r2SCAN+U predicts that ordered inverse spinel Mg2MnO4 has a Vzz at the Mn nucleus of 1.06 ×10²¹ V/m², an asymmetry parameter η of the Mn EFG tensor of 0.45, a Mn quadrupolar coupling constant CQ (absolute value) of 8.43 MHz and a highest-frequency Mn NQR line of 2.44 MHz.

As measured, ZnS (F-43m) has a highest zone-centre phonon of 277 cm⁻¹ (Raman scattering at room temperature). DFT-r2SCAN predicts that zinc-blende ZnS (remark: without LO-TO splitting) has a highest phonon wavenumber at q = 0 (without LO–TO splitting) of 273 cm^-1.

r2SCAN with HSE06 band edges predicts that a zirconium dopant on an yttrium site in Sr6YAl(BO3)6 (R-3) has a ZPL (h⁺ capture at q = 0) of 5.29 eV, a lattice relaxation energy for hole capture by the 0 charge state of 1.30 eV, an average phonon energy ⟨ħω⟩ for hole trapping at a defect of charge 0 of 84 meV, a Huang–Rhys factor (lower bound) for hole capture in the 0 charge state of 15.5, a classical barrier ΔEb for non-radiative hole capture in the 0 charge state of 3.05 eV and an emission peak energy for radiative hole capture in charge state 0 of 3.99 eV.

DFT-r2SCAN predicts that K2SrF4 (potassium strontium fluoride) (Pbam) has an energy above the ground-state hull of 42 meV atom⁻¹, a cohesive energy (E_coh) of 4.45 eV atom⁻¹ and a crystal density of 3.04 g/cm3.